DFT results

r2SCAN+rVV10 run on triclinic C10H8N2O4Zn (No. 2) finished: bulk modulus divided by modulus of rigidity = 2.09, longitudinal sound velocity = 3.59 km/s, shear sound velocity = 1.94 km/s, average sound velocity = 2.16 km/s, θ_Debye = 303 K, κL,min = 0.92 W/(m K)
r²SCAN run on orthorhombic AuAgLa2 (No. 26) (remark: metallic, and in good metals electrons carry most of the heat) finished: bulk modulus divided by modulus of rigidity = 3.69, longitudinal sound velocity = 3.13 km/s, shear sound velocity = 1.40 km/s, average sound velocity = 1.58 km/s, θ_Debye = 155 K, κL,min = 0.36 W/(m K)
r2SCAN+rVV10 run on rhombohedral ZrHSeI (No. 160) finished: bulk modulus divided by modulus of rigidity = 1.62, longitudinal sound velocity = 3.60 km/s, shear sound velocity = 2.10 km/s, average sound velocity = 2.33 km/s, θ_Debye = 252 K, κL,min = 0.57 W/(m K)
r²SCAN run on tetragonal Mn4UP2 (No. 136) (remark: metallic, and in good metals electrons carry most of the heat) finished: bulk modulus divided by modulus of rigidity = 1.28, longitudinal sound velocity = 4.63 km/s, shear sound velocity = 2.86 km/s, average sound velocity = 3.16 km/s, θ_Debye = 381 K, κL,min = 0.95 W/(m K)
r²SCAN run on monoclinic Al2Ag4Y3 (No. 12) (remark: metallic, and in good metals electrons carry most of the heat) finished: bulk modulus divided by modulus of rigidity = 2.27, longitudinal sound velocity = 4.39 km/s, shear sound velocity = 2.32 km/s, average sound velocity = 2.59 km/s, θ_Debye = 276 K, κL,min = 0.64 W/(m K)
r²SCAN run on orthorhombic Au3LaBa (No. 63) (remark: metallic, and in good metals electrons carry most of the heat) finished: bulk modulus divided by modulus of rigidity = 2.88, longitudinal sound velocity = 2.86 km/s, shear sound velocity = 1.39 km/s, average sound velocity = 1.57 km/s, θ_Debye = 153 K, κL,min = 0.34 W/(m K)
r2SCAN+rVV10 run on monoclinic NH4La(C2O4)(SO4)·H2O (No. 14) finished: bulk modulus divided by modulus of rigidity = 2.89, longitudinal sound velocity = 4.72 km/s, shear sound velocity = 2.30 km/s, average sound velocity = 2.58 km/s, θ_Debye = 355 K, κL,min = 1.1 W/(m K)
r²SCAN run on Pd8Au3 (C2/m) (remark: metallic, and in good metals electrons carry most of the heat) finished: bulk modulus divided by modulus of rigidity = 4.05, longitudinal sound velocity = 4.08 km/s, shear sound velocity = 1.76 km/s, average sound velocity = 1.99 km/s, θ_Debye = 237 K, κL,min = 0.68 W/(m K)
r2SCAN+U run on Ag2MgFeF7 (Imma) finished: bulk modulus divided by modulus of rigidity = 2.81, longitudinal sound velocity = 4.88 km/s, shear sound velocity = 2.39 km/s, average sound velocity = 2.69 km/s, θ_Debye = 339 K, κL,min = 0.96 W/(m K)
r²SCAN run on monoclinic AuPtSb4 (No. 14) (remark: metallic, and in good metals electrons carry most of the heat) finished: bulk modulus divided by modulus of rigidity = 2.13, longitudinal sound velocity = 3.93 km/s, shear sound velocity = 2.11 km/s, average sound velocity = 2.36 km/s, θ_Debye = 243 K, κL,min = 0.54 W/(m K)
r²SCAN run on tetragonal SnInIr2Sr (No. 129) (remark: metallic, and in good metals electrons carry most of the heat) finished: bulk modulus divided by modulus of rigidity = 3.06, longitudinal sound velocity = 3.90 km/s, shear sound velocity = 1.86 km/s, average sound velocity = 2.09 km/s, θ_Debye = 222 K, κL,min = 0.54 W/(m K)
r²SCAN run on rhombohedral MoScC2 (No. 166) (remark: metallic, and in good metals electrons carry most of the heat) finished: bulk modulus divided by modulus of rigidity = 1.40, longitudinal sound velocity = 9.02 km/s, shear sound velocity = 5.46 km/s, average sound velocity = 6.03 km/s, θ_Debye = 805 K, κL,min = 2.2 W/(m K)
r2SCAN+U run on Nb3Mo(PO4)6 (R3) finished: bulk modulus divided by modulus of rigidity = 1.54, longitudinal sound velocity = 5.99 km/s, shear sound velocity = 3.54 km/s, average sound velocity = 3.92 km/s, θ_Debye = 480 K, κL,min = 1.2 W/(m K)
r2SCAN+rVV10 run on orthorhombic AgNbO7Se2 (No. 63) finished: bulk modulus divided by modulus of rigidity = 1.34, longitudinal sound velocity = 4.45 km/s, shear sound velocity = 2.72 km/s, average sound velocity = 3.01 km/s, θ_Debye = 374 K, κL,min = 0.96 W/(m K)
r²SCAN run on MgRu6As4 (P-6m2) (remark: metallic, and in good metals electrons carry most of the heat) finished: bulk modulus divided by modulus of rigidity = 2.57, longitudinal sound velocity = 5.87 km/s, shear sound velocity = 2.97 km/s, average sound velocity = 3.33 km/s, θ_Debye = 402 K, κL,min = 1.1 W/(m K)
r²SCAN run on orthorhombic AlFeMnSi (No. 47) (remark: metallic, and in good metals electrons carry most of the heat) finished: bulk modulus divided by modulus of rigidity = 1.60, longitudinal sound velocity = 6.92 km/s, shear sound velocity = 4.04 km/s, average sound velocity = 4.48 km/s, θ_Debye = 577 K, κL,min = 1.6 W/(m K)
r2SCAN+rVV10 run on monoclinic BS2 (No. 14) finished: bulk modulus divided by modulus of rigidity = 1.63, longitudinal sound velocity = 3.97 km/s, shear sound velocity = 2.31 km/s, average sound velocity = 2.56 km/s, θ_Debye = 279 K, κL,min = 0.64 W/(m K)
r2SCAN+U run on orthorhombic TiMnSb2O8 (No. 65) finished: bulk modulus divided by modulus of rigidity = 1.98, longitudinal sound velocity = 7.48 km/s, shear sound velocity = 4.11 km/s, average sound velocity = 4.59 km/s, θ_Debye = 606 K, κL,min = 1.7 W/(m K)
r2SCAN+rVV10 run on triclinic C16H15CdClN2O2S (No. 2) finished: bulk modulus divided by modulus of rigidity = 2.49, longitudinal sound velocity = 3.38 km/s, shear sound velocity = 1.73 km/s, average sound velocity = 1.94 km/s, θ_Debye = 261 K, κL,min = 0.78 W/(m K)
r²SCAN run on monoclinic AuCuCa3 (No. 12) (remark: metallic, and in good metals electrons carry most of the heat) finished: bulk modulus divided by modulus of rigidity = 2.82, longitudinal sound velocity = 3.31 km/s, shear sound velocity = 1.62 km/s, average sound velocity = 1.82 km/s, θ_Debye = 180 K, κL,min = 0.40 W/(m K)
r2SCAN+rVV10 run on C4H4CoN2O6V2 (C2/c) finished: bulk modulus divided by modulus of rigidity = 1.91, longitudinal sound velocity = 5.77 km/s, shear sound velocity = 3.21 km/s, average sound velocity = 3.57 km/s, θ_Debye = 483 K, κL,min = 1.4 W/(m K)
r2SCAN+rVV10 run on monoclinic Sn6TeSe5 (No. 12) finished: bulk modulus divided by modulus of rigidity = 1.90, longitudinal sound velocity = 3.80 km/s, shear sound velocity = 2.11 km/s, average sound velocity = 2.35 km/s, θ_Debye = 232 K, κL,min = 0.49 W/(m K)
r²SCAN run on rhombohedral Cu5Ca (No. 155) (remark: metallic, and in good metals electrons carry most of the heat) finished: bulk modulus divided by modulus of rigidity = 8.27, longitudinal sound velocity = 3.87 km/s, shear sound velocity = 1.25 km/s, average sound velocity = 1.42 km/s, θ_Debye = 175 K, κL,min = 0.61 W/(m K)
r2SCAN+U run on BaEuFe2O5 (P4/mmm) (remark: metallic, and in good metals electrons carry most of the heat) finished: bulk modulus divided by modulus of rigidity = 1.87, longitudinal sound velocity = 5.99 km/s, shear sound velocity = 3.35 km/s, average sound velocity = 3.73 km/s, θ_Debye = 470 K, κL,min = 1.3 W/(m K)
r2SCAN+rVV10 run on monoclinic Nd2Xe5F46As6 (No. 12) finished: bulk modulus divided by modulus of rigidity = 2.70, longitudinal sound velocity = 2.58 km/s, shear sound velocity = 1.29 km/s, average sound velocity = 1.44 km/s, θ_Debye = 169 K, κL,min = 0.45 W/(m K)
r²SCAN run on Mg6In2Al (P-62m) (remark: metallic, and in good metals electrons carry most of the heat) finished: bulk modulus divided by modulus of rigidity = 2.31, longitudinal sound velocity = 4.71 km/s, shear sound velocity = 2.47 km/s, average sound velocity = 2.76 km/s, θ_Debye = 294 K, κL,min = 0.69 W/(m K)
r2SCAN+rVV10 run on AgSbTe2 (R-3m) (remark: metallic, and in good metals electrons carry most of the heat) finished: bulk modulus divided by modulus of rigidity = 2.71, longitudinal sound velocity = 3.44 km/s, shear sound velocity = 1.71 km/s, average sound velocity = 1.92 km/s, θ_Debye = 188 K, κL,min = 0.42 W/(m K); vs measured: AgSbTe2 (alloy, Fm-3m): longitudinal speed of sound 2.758 km/s (97% dense, ultrasonic pulse-echo), transverse speed of sound 1.629 km/s (97% dense, ultrasonic pulse-echo), mean speed of sound 1.804 km/s (97% dense, Debye average of ultrasonic longitudinal and transverse speeds)
r²SCAN run on tetragonal Fe3MnTi4 (No. 123) (remark: metallic, and in good metals electrons carry most of the heat) finished: bulk modulus divided by modulus of rigidity = 1.65, longitudinal sound velocity = 6.72 km/s, shear sound velocity = 3.89 km/s, average sound velocity = 4.32 km/s, θ_Debye = 549 K, κL,min = 1.5 W/(m K)
r²SCAN run on tetragonal AlCo4 (No. 87) (remark: metallic, and in good metals electrons carry most of the heat) finished: bulk modulus divided by modulus of rigidity = 2.59, longitudinal sound velocity = 6.01 km/s, shear sound velocity = 3.04 km/s, average sound velocity = 3.40 km/s, θ_Debye = 451 K, κL,min = 1.3 W/(m K)
r²SCAN run on monoclinic NiTa2Si2 (No. 12) (remark: metallic, and in good metals electrons carry most of the heat) finished: bulk modulus divided by modulus of rigidity = 1.91, longitudinal sound velocity = 5.89 km/s, shear sound velocity = 3.27 km/s, average sound velocity = 3.64 km/s, θ_Debye = 450 K, κL,min = 1.2 W/(m K)
r2SCAN+rVV10 run on monoclinic Ba6AsSe3S2 (No. 12) finished: bulk modulus divided by modulus of rigidity = 2.05, longitudinal sound velocity = 3.77 km/s, shear sound velocity = 2.05 km/s, average sound velocity = 2.28 km/s, θ_Debye = 207 K, κL,min = 0.41 W/(m K)
r²SCAN run on tetragonal Zn4AuIr3 (No. 139) (remark: metallic, and in good metals electrons carry most of the heat) finished: bulk modulus divided by modulus of rigidity = 2.89, longitudinal sound velocity = 4.41 km/s, shear sound velocity = 2.15 km/s, average sound velocity = 2.41 km/s, θ_Debye = 299 K, κL,min = 0.84 W/(m K)